Computed values

orthorhombic Cl6 K2 Th1 in Cmcm, no. 63, spin-paired calculation; r2SCAN+rVV10; calculated least direct gap 4.29 eV
tetragonal Ba1 Pa2 Se5 in I4/mcm, no. 140; hybrid DFT (HSE06); calculated least direct gap 0.58 eV
tetragonal Ag1 As1 Li2 O4 in I4̄2m, no. 121; hybrid DFT (HSE06); calculated least direct gap 4.10 eV; calculated band gap with spin-orbit coupling 3.10 eV
SrSiO3 in R-3m; hybrid DFT (HSE06); calculated least direct gap 6.71 eV
In2TeSe in P-6m2; hybrid DFT (HSE06); calculated least direct gap 0.70 eV; calculated band gap with spin-orbit coupling 0.58 eV; calculated least direct gap with spin-orbit coupling 0.58 eV
rhombohedral Ag3 Na3 Sb2 in R3̄m, no. 166; hybrid DFT (HSE06); calculated least direct gap 0.96 eV; calculated band gap with spin-orbit coupling 0.47 eV; calculated least direct gap with spin-orbit coupling 0.79 eV
La2WN4 in Fddd; hybrid DFT (HSE06); calculated least direct gap 2.62 eV; calculated band gap with spin-orbit coupling 2.41 eV; calculated least direct gap with spin-orbit coupling 2.62 eV
cubic Br15 Co1 Hf6 in Im3̄m, no. 229; hybrid DFT (HSE06); calculated least direct gap 1.94 eV; calculated band gap with spin-orbit coupling 1.85 eV; calculated least direct gap with spin-orbit coupling 1.85 eV
tetragonal Eu1 Ge4 In2 Ir4 in I4̄2m, no. 121; DFT (r2SCAN); calculated least direct gap 0.24 eV; calculated band gap with spin-orbit coupling 0.00 eV; vs experimental value: band gap = 0.26 eV (optical)
orthorhombic F6 Fr1 Ni1 Tl1 in Imma, no. 74; hybrid DFT (HSE06); calculated least direct gap 3.11 eV; calculated band gap with spin-orbit coupling 3.06 eV
SnS in I4/m; hybrid DFT (HSE06); calculated least direct gap 1.92 eV; calculated band gap with spin-orbit coupling 1.31 eV; calculated least direct gap with spin-orbit coupling 1.78 eV; vs experimental value: SnS (Pnma): band gap = 1.08 eV (300 K, optical absorption); SnS (orthorhombic puckered-layer (Pmcn), Pnma): smallest direct gap = 1.28 eV (300 K, polarized reflection/transmission)
tetragonal ordered TlI₀.₈Cl₀.₂ in I4, no. 79; r2SCAN+rVV10; calculated least direct gap 2.33 eV; calculated band gap with spin-orbit coupling 2.00 eV